First-principles data

1. rhombohedral LaAlO₃ in R3̄c: r2SCAN+SOC average volume per atom 10.9 A^3/atom; vs experiment: volume 10.85 Å³/atom (diffraction)
2. chromium niobium oxide (CrNbO₄) in C2/m: r2SCAN+U and HSE06 optical dielectric constant 4.53, phonon contribution to the static permittivity 8.58, index of refraction 2.13, optical birefringence 0.088, sub-bandgap reflectance 0.130, high-frequency polarizability α∞ 9.69 Å³ per formula unit
3. cubic TiN (100) grown on tetragonal MgSiAs₂ (101), fit 2: r2SCAN+rVV10 (remark: this method failed a lab check: work of separation) W_sep 0.899 J m⁻²
4. Nb12VAl3 in Pmmm: r2SCAN + spin-orbit coupling MAE per unit volume 0.017 MJ/m³
5. AuSO4 in C2/c: DFT-r2SCAN n-type DOS effective mass 16 m_e, effective density of states for electrons at T = 300 K 1.6e+21 cm⁻³, CB1–CB2 separation within the CBM spin channel 1.99 eV, hole effective mass 9.5 m_e, valence band DOS mass 11 m_e, hole effective density of states (Nv) at 300 K 9.6e+20 cm⁻³
6. yttrium magnesium fluoride (Y₂MgF₈) in C2/m: r2SCAN shifted to the HSE06 gap direct-transition absorption onset at α = 1 × 10⁴ cm⁻¹ 9.65 eV, theoretical onset energy in excess of the band gap Eg 0.08 eV, direct-transition absorption onset at α = 10 × 10⁴ cm⁻¹ 10.16 eV, 589 nm absorption coefficient due to k-conserving transitions 0.00 per μm, limiting efficiency of a 0.5-micrometre-thick solar cell based on the direct absorption spectrum 0.0 %
7. rubidium calcium indium telluride (RbCaInTe₃) in Cmcm: r2SCAN+rVV10 energy above hull (E_hull) 40 meV atom⁻¹, cohesive energy 3.40 eV/atom, density 4.67 g/cc, ΔHf (incl. SOC) -1.194 eV/atom
8. Ti-V-Ir compound TiVIr₂ in P4/mmm: DFT-r2SCAN electronic density of states at the Fermi level N(EF) 0.70 per eV per atom
9. ordered Zr₀.₅Ti₀.₅In in P4/mmm: DFT-r2SCAN electronic density of states at the Fermi level N(EF) 0.51 per eV per atom
10. calcium niobium oxide (CaNb₂O₆) in C2/m, +1% biaxial strain in the (001) plane: DFT-r2SCAN average volume per atom 13.9 A^3/atom; vs experiment: unstrained CaNb2O6 (Pbcn): volume 12.41 Å³/atom (diffraction)
11. L21 Cu₂NiSn: LAK net magnetization 0.00 μB/atom
12. Al₂B₂P₃As in P3m1, +4.5% shear strain between [0001] and [11-20]: PET-OMat-S (machine-learned potential) lowest Γ-point phonon frequency excluding acoustic modes (imaginary reported as negative) 61.15 cm⁻¹
13. calcium platinum phosphide (Ca₃Pt₂P₃) in Cmcm: DFT-r2SCAN Drude plasma frequency 2.79 eV, root-mean-square Fermi velocity 4.83 ×10⁵ m/s, product of resistivity and mean free path 34.2 ×10⁻¹⁶ Ω m², lowest plasma frequency ωp 1.07 eV, largest principal plasma frequency 4.43 eV, ρ0λ along the best axis 15.0 ×10⁻¹⁶ Ω m²
14. V(BF₄)₂ in C2/c: r2SCAN+U energy separation to the next valence band of the same spin 0.00 eV
15. ZrNiSi in P63mc: DFT-r2SCAN electronic density of states near the Fermi level (within about 0.2 eV) 0.242 states/eV per atom
16. Rh-V-Sn compound Rh₂VSn in I4/mmm: r2SCAN+rVV10 ΔHf -0.51 eV/atom